Computed values

Formula	Symmetry	System	Theory	Remark	Result	lab value
Ca$_{3}$Ag$_{2}$Cl$_{8}$	R$\bar{3}$m, #166	-	a calculation of Ce³⁺'s light (PBEsol ΔSCF and a learned potential's force constants)	in a strongly distorted host	bandwidth of each component of the Ce³⁺ emission doublet at 300 K 215 meV	-
Sc8C3N	R-3m	-	r2SCAN	-	electron population outside the atomic regions per formula unit 2.49	-
MgNb$_{4}$Ir$_{5}$	P4/mmm, #123	-	r2SCAN	-	principal component of the electric field gradient at the magnesium site -0.02 ×10²¹ V/m²	-
Sc$_{3}$HfNi$_{4}$	I4/mmm, #139	-	r2SCAN	-	calculated E$_{g}$ 0.00 eV	-
MgZrNiPt	F$\bar{4}$3m, #216	-	r2SCAN	metallic, and in good metals electrons carry most of the heat	B/G ratio 3.01; compressional wave velocity 4.72 km s⁻¹; speed of sound (transverse waves) 2.26 km s⁻¹; average speed of sound 2.55 km s⁻¹; θ$_{D}$ 299 K; minimum phonon thermal conductivity 0.80 W m⁻¹ K⁻¹	-
Sr$_{2}$NaO$_{2}$I	R$\bar{3}$m, #166	-	HSEsol	-	calculated E$_{g}$ 2.28 eV	-
KNa2SbO4	I-42m	-	LAK	-	mean atomic volume 16.1 Å³/atom	-
orthorhombic bismuth triborate	-	Bi vacancy, at the chemical potential limit most favorable to the defect	r2SCAN with HSE06 band edges	further charges may be stable	formation energy in the +3 charge state with the Fermi level at the valence band maximum 3.24 eV; formation energy in the +2 charge state with the Fermi level at the valence band maximum 3.12 eV; formation energy in the +1 charge state with the Fermi level at the valence band maximum 3.75 eV; formation energy in the 0 charge state with the Fermi level at the valence band maximum 5.29 eV; formation energy in the -1 charge state with the Fermi level at the valence band maximum 6.34 eV; formation energy in the -2 charge state with the Fermi level at the valence band maximum 7.53 eV	-
C$_{20}$H$_{18}$N$_{2}$O$_{8}$	P$\bar{1}$, #2	-	r2SCAN+rVV10	-	energy above the convex hull 218 meV atom⁻¹; cohesive energy (E$_{coh}$) 5.11 eV/atom; density 1.60 g cm⁻³	-
CaY$_{2}$O$_{4}$	Pnma, #62	-	HSE06	-	calculated E$_{g}$ 5.32 eV	-
NiWO4	P2/c	-	HSEsol	-	calculated E$_{g}$ 3.91 eV	band gap 3.0 eV (monoclinic wolframite, powder, 300 K, optical absorption)
NiSnBi	R-3m	-	r2SCAN+rVV10	-	principal component of the electric field gradient at the nickel site 0.64 ×10²¹ V/m²; nickel electric field gradient (EFG) asymmetry parameter 0.00; abs(C$_{Q}$) for Ni 2.52 MHz; highest-frequency Ni NQR line 1.26 MHz; principal component of the electric field gradient at the tin site 7.40 ×10²¹ V/m²; tin electric field gradient (EFG) asymmetry parameter 0.00	-
Sc2TeSe2	Immm	Zr on Sc's site	r2SCAN+rVV10 with HSE06 band edges	-	zero-phonon transition energy for hole capture by the q = 0 defect 1.09 eV; relaxation energy for hole capture in charge state 0 0.18 eV; mean phonon energy ħω for hole capture at q = 0 24 meV; lower bound on the HR factor for hole capture at charge 0 7.8; classical barrier for nonradiative hole capture in charge state 0 1.11 eV; luminescence band maximum for radiative capture of a hole by the defect with charge 0 0.90 eV	-
orthorhombic Cu$_{3}$Ge(100) deposited on rhombohedral LaAlO$_{3}$(0001)	-	-	r2SCAN+rVV10	-	shortest interatomic distance across the interface 1.99 angstrom; interface dipole barrier 1.46 eV	-
NaTl$_{3}$Fe$_{2}$Cl$_{8}$	C2, #5	-	r2SCAN+U+rVV10	-	mean Fe spin moment together with the spin it induces in its surroundings 4 μB	-
TlFeO₃	R3̄, no. 148	-	PBEsol+DMFT	-	maximum long-time d-shell magnetic moment in the paramagnetic phase 2.827 μB; largest instantaneous d-electron local moment 3.098 μB	-